Computed values

[r²SCAN] La2CeO5 [R-3m]: D_calc = 6.75 g/cm3, decomposition energy (negative if stable) = 6 meV atom⁻¹, atomisation energy per atom = 6.94 eV/atom
[r2SCAN+rVV10] InI2Br [P1]: total magnetic moment per atom = 0.0 Bohr magnetons per atom
[r2SCAN+U] NiFe2F6 [Cmmm]: D_calc = 4.42 g/cm3, decomposition energy (negative if stable) = 5 meV atom⁻¹
[r2SCAN+rVV10] RbAc2AsS2 [P-3m1]: volume = 33 Å³ per atom
[r²SCAN] KRhO3 [Pm-3m]: maximum local moment m_max = 1.03 μB, μ_0M_s = 0.45 T, unsigned degree of spin polarisation at EF = 62 %, lowest energy among non-FM spin configurations, referenced to FM = 22 meV per magnetic atom
[GGA-PBEsol] altaite (PbTe) (remark: without LO-TO splitting): highest phonon wavenumber at q = 0 (without LO–TO splitting) = 45 cm⁻¹ [experiment: highest zone-centre phonon 25.81 cm⁻¹ (rocksalt, single crystal, 100 K, inelastic neutron scattering)]
[r²SCAN] CeCo2Ni2Si [Cccm]: volume = 14 Å³ per atom
[r²SCAN] HgCdO2 [Cm]: D_calc = 9.01 g/cm3, decomposition energy (negative if stable) = 17 meV atom⁻¹, atomisation energy per atom = 2.64 eV/atom